Formula; Symmetry; Case; Functional; Remark; Result; experiment
Al₄BaSb₂O₁₂; I4/m; -; r2SCAN; -; "energy above the convex hull 0.0 meV per atom; cohesive energy Ec 5.67 eV atom⁻¹; ρ_calc 5.27 g/cm^3; formation energy per atom including spin-orbit coupling -2.740 eV atom⁻¹"; -
wolframite-type MoMgO₄; -; -; r2SCAN; -; calculated minimum direct band gap 2.96 eV; MoMgO4 (C2/m): band gap = 4.97 eV (single crystal, optical absorption edge)
KSiF₅; Imm2; -; r2SCAN; -; effective mass of electrons 0.64 m_e; -
RuLiF₆; R3̄; -; r2SCAN; -; "linear pressure coefficient of Eg -26.5 meV/GPa; calculated ∂Eg/∂(ln V) 0.45 eV; calculated volume deformation potential of the minimum direct band gap 0.34 eV; volume dependence of the magnetic moment, ∂ln m/∂ln V 0.02; bulk modulus 17.0 GPa"; -
MgAuInS2; P21/m; -; r2SCAN+rVV10; -; cell volume per atom 20.6 A^3/atom; -
CuGaTeSe; I-42d; random alloy; HSE06; -; "bandgap calculated with spin–orbit coupling (SOC) 1.08 eV; calculated bandgap bowing coefficient b 0.88 eV"; CuGaTeSe (I-42d): band gap = 1.4 eV (film, optical transmittance and reflectance)
Mg6NiAg5; Immm; -; r2SCAN; -; "spectral width of the hyperbolic regime 0.00 eV; interband ε2 averaged over 800–2500 nm 20"; -
Al(100)/La₂Sn₂O₇(100); -; -; r2SCAN+rVV10 with HSE06 band edges; this method failed a lab check: a barrier's change between two metals on one substrate; "ΦBn 0.769 eV; ΦBp 3.67 eV"; -
Al₂SiTe; C2/m; -; HSE06; -; calculated electronic band gap 0.65 eV; -
SrO₂; I4/mmm; (001) face; r2SCAN; on (001), nearest to O; "Ea(CH₄* dissociation, r2SCAN) 1.90 eV; energy barrier for dissociating gaseous CH₄ on the surface (r²SCAN) 1.787 eV; r²SCAN transition state energy for dissociative chemisorption of CH₄ 1.79 eV"; -
Ca₂SiO₄; P2₁/c; -; r2SCAN shifted to the HSE06 gap; -; "n (λ = 589 nm, E at 56° to c) 1.68; refractive index at 589 nm for light polarized along b 1.69; refractive index at 589 nm for light polarized at 27° to a 1.69"; refractive index = 1.715 (β (larnite), at 589 nm)
Bi₂Cu₃La₃Sb₂; I2₁3; -; r2SCAN; -; E_f -0.86 eV atom⁻¹; -